{"formula": "trigonal SrMg2N2", "sg": "P-3m1", "case": "point defect Gd_Sr", "xc": "r²SCAN with HSE06 band edges", "remark": "further charges may be stable", "non-4f unpaired-electron count for net charge +1": 0.00, "non-4f unpaired-electron count for net charge 0": 1}
{"formula": "tetragonal Li3TaO4 (lithium orthotantalate)", "sg": "I-42m", "xc": "GGA-PBEsol", "atomic volume [Å^3/atom]": 11, "experiment": "Li3TaO4 (C2/c): volume 9.43 Å³/atom (293 K, diffraction)"}
{"formula": "BaMgAg2Zn", "sg": "Imm2", "xc": "r²SCAN", "N(EF) [per eV per atom]": 0.42}
{"formula": "MnV4O12", "sg": "C2", "case": "at 300 K", "xc": "r²SCAN+U", "phonon frequency below which 50% of the heat is carried [cm⁻¹]": 54, "phonon frequency below which 90% of the heat is carried [cm⁻¹]": 351}
{"formula": "tetragonal Ir3In2Al", "sg": "P4/mmm", "xc": "PET-OMat-S (machine-learned potential)", "lowest q = 0 optical phonon frequency ν_opt (minus sign if imaginary) [cm⁻¹]": 53.52}
{"formula": "triclinic Ag2PbPuBr8", "sg": "P-1", "xc": "r²SCAN+rVV10", "nearest-neighbour Ag–Br distance [angstrom]": 2.58, "nearest-neighbour Pu–Br distance [angstrom]": 2.74, "nearest-neighbour Pb–Br distance [angstrom]": 2.98}
{"formula": "calcite-type vanadium borate", "case": "neutral point defect Vac_V, at the V-rich extreme", "xc": "r²SCAN+U", "Δμ_tot [μB]": -5}
{"formula": "monoclinic Mg2Cd2HgSeTe4", "sg": "C2", "xc": "HSE06", "theoretical bandgap [eV]": 1.8}
{"formula": "Bi on Ge(110)", "xc": "r²SCAN with HSE06 band edges", "n-type Schottky barrier height [eV]": 0.636, "p-type Schottky barrier height [eV]": 0.0164}
{"formula": "monoclinic Ca2V3O8", "sg": "C2/m", "case": "neutral point defect Vac_V, Wyckoff site 4h, x = 0, y = 0.27, z = 0.5, vanadium-rich growth", "xc": "r²SCAN+U", "Δμ_tot [μB]": -5}
{"formula": "tetragonal CaIrGe3", "sg": "I4mm", "xc": "r²SCAN", "a-axis plasma energy [eV]": 3.8, "ħω_p,c [eV]": 4.9}
{"formula": "tetragonal CaIn2Bi5", "sg": "I4/mmm", "xc": "r²SCAN+rVV10", "hyperbolic bandwidth [eV]": 0.00, "average interband ε₂ between 800 and 2500 nm": 59}